DFT results

ZnCu2SiTe3S (space group P1, No. 1) by DFT-r2SCAN → calculated band gap E_g 0.89 eV
RbCr3F9 (space group P6/mmm) by DFT-HSE06 → calculated band gap E_g 0.00 eV
W2Mg3H18 (space group R-3c, No. 167) by r²SCANh → calculated band gap E_g 5.42 eV
HfTl2Se3 (010) (space group P21/m, No. 11), 4.0 Å thick by EV93 → calculated band gap E_g 2.18 eV
C12H8Cl3NO2S (space group P-1, No. 2) by DFT-HSE06 → calculated band gap E_g 4.73 eV
Zn2BeMgSe4 (space group Ama2, No. 40) by DFT-HSE06 → calculated band gap E_g 3.01 eV
pyrite-type GeN2 (space group Pa-3), -3% uniaxial strain along [111] by GW (G0W0@r²SCAN) → calculated band gap E_g 4.24 eV
TiHfB4 (space group P6/mmm, No. 191), periodic 2/2 multilayer by HSEsol+SOC → calculated band gap E_g 0.00 eV
C10H12F6NO2P (space group P-1, No. 2) by DFT-HSE06 → calculated band gap E_g 2.98 eV
UTl2Br5Cl (space group I4mm, No. 107) by DFT-HSE06 → calculated band gap E_g 3.08 eV
C16H22Cl6F2N2Sn (space group P-1, No. 2) by DFT-HSE06 → calculated band gap E_g 3.79 eV [experiment: optical gap 4.24 eV]
Mg2Zn3SeTe4 (space group R3m) by HISS → calculated band gap E_g 2.56 eV
Ag2SI4 (space group I4/m, No. 87) by WC → calculated band gap E_g 1.34 eV
In2GaAuO6 (space group P-1), on the lattice of ScIn2AuO6 by DFT-HSE06 → calculated band gap E_g 2.60 eV
KRbCl2F2 (space group I4mm, No. 107) by DFT-r2SCAN → calculated band gap E_g 3.26 eV
half-Heusler RuVSb by GW (G0W0@PBEsol) → calculated band gap E_g 0.54 eV
Ag2CaSr (110) (space group P4/mmm, No. 123), 10.6 Å thick by DFT-HSE06 → calculated band gap E_g 0.00 eV
MnGeO2Br (space group P21/m, No. 11) by DFT-HSE06 → calculated band gap E_g 1.54 eV
Ti3La4O12 (space group R-3, No. 148), sheared by +1.8% between the [11-20] and [1-100] axes by DFT-r2SCAN → calculated band gap E_g 3.38 eV [experiment: Ti3La4O12 (R-3): optical gap 3.9 eV (at an unstated temperature, from a diffuse-reflectance Tauc plot, on a powder)]
Rb5I4Cl (space group Immm, No. 71) by r²SCAN+rVV10 → calculated band gap E_g 4.38 eV
Al4SiO8 (space group C2/m, No. 12) by DD-RSH-CAM → calculated band gap E_g 8.89 eV [experiment: Al4SiO8 (mullite, Pbam): band gap 7.7 eV (single crystal, 2:1-mullite)]
Sn3MgO4 (space group P4mm, No. 99) by HSE06@PBE → calculated band gap E_g 1.74 eV
BiYO3 (space group R3c, No. 161) by GW (G0W0@r²SCAN) → calculated band gap E_g 4.66 eV [experiment: BiYO3 (defective fluorite-type cubic, Fm-3m): smallest direct gap 3.6 eV (film, spectroscopic ellipsometry and optical transmission)]
K3NdSm2S6 (space group C2/m) by DFT-HSE06 (remark: 4f levels left out) → calculated band gap E_g 3.14 eV